First-principles data

crystal, space group, system, theory, result, experimental value
rhombohedral Ba₃V₂O₈, R3̄m, -, HSEsol, "calculated smallest direct band-gap energy Eg,dir 5.68 eV", "band gap 3.8 eV (powder, diffuse reflectance)"
tetragonal LaY₂MgCo, P4/mmm, -, r²SCAN + spin-orbit coupling, magnetocrystalline anisotropy constant -0.018 MJ/m³; E_MAE -0.016 meV per magnetic atom, -
monoclinic AgAsOF₄, P2₁/c, -, r²SCAN, b-axis electron effective mass 0.49 m_e; electron effective mass at 11° from [101] 0.51 m_e; electron m* at 21° relative to the a axis 0.53 m_e, -
rhombohedral Sr₃V(BO₃)₃, R3̄, calculated at 300 K, r²SCAN+U, lattice thermal conductivity 2.3 W/(m·K); κL (isotopically pure) 2.3 W/(m·K); lattice thermal conductivity of a polycrystal with 100 nm grains 1.9 W/(m·K); lattice heat diffusivity 0.95 mm²/s; volumetric specific heat at constant volume 2.38 MJ/(m³ K); mode-heat-capacity-weighted average anharmonic linewidth as a percentage of frequency 2.6, -
tetragonal Zr₅AgHg₂, P4₂/mcm, -, GGA-PBEsol, B0 114 GPa, -
tetragonal Sc₂MgNb, P4/mmm, -, r²SCAN, dip position in the reflection spectrum 470 nm; reflectance R(λ_dip) 52 %, -
tetragonal CaAgRuF₆, P4₂nm, -, HSE, "calculated smallest direct band-gap energy Eg,dir 2.72 eV", -
B1 NaI, -, holes, HSE06 + spin-orbit coupling, Seebeck coefficient at 300 K and a carrier concentration of 1e+18 cm⁻³ 603 μV K⁻¹; Seebeck coefficient at 300 K and a carrier concentration of 1e+19 cm⁻³ 406 μV K⁻¹; Seebeck coefficient at 300 K and a carrier concentration of 1e+20 cm⁻³ 215 μV K⁻¹; Seebeck coefficient at 300 K and a carrier concentration of 1e+21 cm⁻³ 73 μV K⁻¹, -
monoclinic ScO₂, C2/m, -, r²SCANh, magnetic moment 0.00 μB/atom, -
rhombohedral CaCO₃(101̄4) grown on rhombohedral AlF₃(0001), -, -, r²SCAN+rVV10, work of interfacial separation 1.28 J m-2; shortest film–substrate distance 1.79 Å; interface dipole potential -2.28 eV, -
La2NbO5, P21/c, -, r²SCAN, crystal density 6.85 g/cc; energy above the convex hull of competing phases 61 meV atom⁻¹; E_coh 6.97 eV atom⁻¹, -
Fm-3m CdO(100) on P42/mnm TiO2(100), -, -, r²SCAN+rVV10 with HSE06 band edges, ΔEv (CdO relative to TiO₂) 1.00 eV; ΔEc (CdO relative to TiO₂) -1.49 eV, -